amorphous Si59B24Na17 oxide / r2SCAN+rVV10 (remark: a learned potential made the glass) / mean bond length: 1.752 Å / formation energy: -2.795 eV/atom
V3Na2Br8 (R-3m, rhombohedral) / r2SCAN+U+rVV10 / net magnetic moment: 0.00 μB/atom
ZrSi2 (Cmcm, orthorhombic) / DFT-r2SCAN / phonon-limited resistivity at 300 K: 16.9 μΩ cm; vs lab value: resistivity = 35 μΩ cm (295 K)
GaSr2SbTe5 (Cmc21, orthorhombic) / r2SCAN+rVV10 / electrons per atom (filled shells, Ga 4s): 1.2 / band centre from the valence band top (filled shells, Ga 4s): -7.00 eV / electrons per atom (filled shells, Ga 4p): 1.9 / electrons per atom (filled shells, Sb 5s): 1.9 / band centre from the valence band top (filled shells, Sb 5s): -8.62 eV / electrons per atom (filled shells, Sb 5p): 2.6